Simulation summary

At the PBEsol level, monoclinic NaNi2GeO6 in C2/m (compare: mixture) shows a volume calculated with the PBEsol functional of 11.84 Å³ per atom, an E_f (PBEsol) of -1.283 eV/atom and a largest magnetic moment on any atom in GGA-PBEsol of 0.35 μB.
At the GW (G0W0 from LDA) level, NaCl in Fm-3m (on the lattice of NaBr) shows a calculated direct gap E_g,dir of 7.487 eV. Measurements on unstrained NaCl (rocksalt, Fm-3m) find a band gap of 8.4 eV (80 K, direct, Γ15(3/2)-Γ1 interband threshold, optical absorption).
According to r²SCAN, orthorhombic YRu2B2 in Fddd has a ρ_calc of 7.28 g/cc, a decomposition energy (negative if stable) of -47 meV per atom, a cohesive energy of the solid of 6.44 eV/atom and a density of states at the Fermi level of 0.26 per eV per atom.
According to PBE, InP ((111) biaxial strain, ε = +0.75%) has an energy relative to the unstrained structure of 0.968 meV per atom and a mean in-plane stress σ_∥ (positive = tensile) of 0.963 GPa.
According to r²SCAN, matlockite (PbClF) has a volume of 20.4 Å³ per atom. As measured, it has a volume of 20.40 Å³/atom (diffraction).
At the PBEsol level, stishovite (SiO2) (at p = 2 GPa) shows an elastic Debye temperature θ_D of 1173 K. In the lab, SiO2 (P42/mnm) at ambient pressure shows a Debye temperature of 1183 K (single crystal, from elastic constants, mean sound speed from measured single-crystal elastic constants).
According to PBE+D3(BJ), an isolated sheet of rhombohedral AsSbSeTe2 in R3m (3 monolayers) has an energy of cleavage of 0.47 J/m².
At the r²SCAN level, tetragonal RbHgF3 in I4/mcm shows a ρ_calc of 6.25 g/cc, a decomposition energy (negative if stable) of -17 meV per atom and a cohesive energy of the solid of 2.94 eV/atom.
At the r2SCAN+rVV10 level, tetragonal Cs2FeCl6 in I4/mmm shows a ρ_calc of 3.50 g/cc, a decomposition energy (negative if stable) of 37 meV per atom, a cohesive energy of the solid of 3.24 eV/atom and a density of states at the Fermi level of 0.40 per eV per atom.
At the HSEsol level, orthorhombic CsTlWO4 in Pnma shows a magnetization M of 0.00 μB/atom.
At the PBEsol level, L12 LaTl3 (remark: doubtful) shows an average Fermi velocity of 6.340 10⁵ m/s.
According to r²SCAN, hexagonal Ti2WN3 in P-62m has a shear modulus of 206 GPa and an elastic modulus of 508 GPa.
At the r²SCAN level, tetragonal LaIr2Si2 in P4/nmm shows a shear modulus of 69 GPa and an elastic modulus of 184 GPa.
According to r²SCAN, rhombohedral Na6Ga5As5O3 in R3m has an E_f of -0.99 eV/atom.
At the r²SCAN level, hexagonal CaBeSi in P6_3/mmc shows an E_f of -0.40 eV/atom.
At the r²SCAN level, orthorhombic ZrAg in Cmcm shows a largest atomic magnetic moment of 0.19 μB, a magnetisation μ_0M of 0.09 T, a magnitude of the spin polarization at the Fermi level of 19 % and a min(E_non-FM) − E_FM of 9 meV per magnetic atom.